According to hybrid DFT (HSE06), SnSr2O4 (P42/ncm, no. 138) has a computed VBM–CBM gap of 4.56 eV. Measurements on SnSr2O4 (Cmce) find an optical gap of 4.6 eV (roughly, at an unstated temperature, by optical absorption).

According to revPBE, KTiO5As (Pna21, no. 33) has a computed VBM–CBM gap of 3.19 eV. When it is measured, the optical gap is 3.22 eV (along b, polarized transmission).

At the DFT (r2SCAN) level, a (100)-oriented ScYAs surface (P4/nmm, no. 129) (4.1 Å film) shows a computed VBM–CBM gap of 0.00 eV.

At the r2SCAN+rVV10 level, Sn2BaI6 (R-3m, no. 166) shows a computed VBM–CBM gap of 1.94 eV.

According to BEEF-vdW, CaMgTi4O8 (Amm2) has a computed VBM–CBM gap of 0.00 eV.

According to DFT (LDA), In3NP2 (P63mc, no. 186) has a computed VBM–CBM gap of 0.00 eV.

At the DFT (r2SCAN) level, CeNiZn2 (Cmcm) shows a computed VBM–CBM gap of 0.00 eV.

According to hybrid DFT (HSE06), Ra3TeSe2 (P-3m1) has a computed VBM–CBM gap of 2.66 eV.

At the r2SCAN+rVV10 level, SnBiPS6 (R3, no. 146) (+3% biaxial strain in the (0001) plane) shows a computed VBM–CBM gap of 0.67 eV.

At the B3PW91 level, Ga4SbP3 (P63mc, no. 186) shows a computed VBM–CBM gap of 1.67 eV.

According to hybrid DFT (HSE06), W2Se3S (P-6m2, no. 187) has a computed VBM–CBM gap of 0.92 eV.

At the DFT (r2SCAN) level, Y3MnCo8 (R-3m) shows a computed VBM–CBM gap of 0.00 eV.

According to hybrid DFT (HSE06), willemite-type Zn2GeO4 (on the r2SCAN structure) has a computed VBM–CBM gap of 4.07 eV. Experimentally, it has a band gap of 4.68 eV.

At the HSEsol level, WMoCrC3 (P3m1) shows a computed VBM–CBM gap of 0.00 eV.

At the SCAN level, VNbBr6 (Fm-3m, no. 225) shows a computed VBM–CBM gap of 0.00 eV.

According to DFT (r2SCAN), W3CeCs2O12 (R-3m, no. 166) has a computed VBM–CBM gap of 2.13 eV.

At the r2SCAN+rVV10 level, Rb2SiSe3 (C2/m, no. 12) shows a computed VBM–CBM gap of 2.35 eV.

According to optPBE-vdW, Ge9Sn (I-4, no. 82) (+1.6% biaxial strain in the (001) plane, other dimensions held) has a computed VBM–CBM gap of 0.00 eV. Measurements on Ge0.9Sn0.1 (alloy, Fd-3m) find a smallest direct gap of 0.53 eV (film, 59 nm, 82 K, photovoltage spectroscopy).

According to hybrid DFT (HSE06), NaPuCl6 (P-31m) has a computed VBM–CBM gap of 2.15 eV.

According to HSE12s+SOC, Ir2CaSrSi2 (P4mm, no. 99) has a computed VBM–CBM gap of 0.00 eV.

At the GW (G₀W₀@r2SCAN) level, NaInSe2 (R-3m) shows a computed VBM–CBM gap of 2.27 eV.

At the AM05 level, Bi4Pt3La3 (I-43d, no. 220) (+2% biaxial strain in the (001) plane) shows a computed VBM–CBM gap of 0.00 eV.

According to DFT (LDA), InGa3AsSb3 (Amm2) (on the lattice of InAl3AsSb3) has a computed VBM–CBM gap of 0.00 eV.

At the hybrid DFT (HSE06) level, TlKSe2 (I4/mcm, no. 140) shows a computed VBM–CBM gap of 2.00 eV.

At the WC level, Mg2Si (Fm-3m) (+2% uniaxial strain along [111]) (remark: doubtful: the gap is so narrow that the bands may be crossed or inverted) shows a computed VBM–CBM gap of 0.06 eV. As measured, unstrained Mg2Si (antifluorite, Fm-3m) has a band gap of 0.77 eV (0 K, indirect).

According to rev-vdW-DF2, Sb2Ga2Se3Te3 (P2/m, no. 10) (+3.6% shear strain between [010] and [100]) has a computed VBM–CBM gap of 0.00 eV.

At the DFT (r2SCAN) level, AlPd5P (P4/mmm, no. 123) shows a computed VBM–CBM gap of 0.00 eV.

According to hybrid DFT (HSE06), SnIn2ZnO6 (R3, no. 146) has a computed VBM–CBM gap of 3.01 eV.

At the r2SCANh level, Mo2TaGaTe3 (P21/m, no. 11) shows a computed VBM–CBM gap of 0.28 eV.

At the r2SCAN+SOC level, Nb5Ti (Cmmm, no. 65) (at 2.5 GPa) shows a computed VBM–CBM gap of 0.00 eV.

At the r2SCAN+rVV10 level, CoAsTe (Pbca) shows a computed VBM–CBM gap of 0.20 eV.

According to hybrid DFT (HSE06), CdTlF3 (R3c, no. 161) has a computed VBM–CBM gap of 5.15 eV.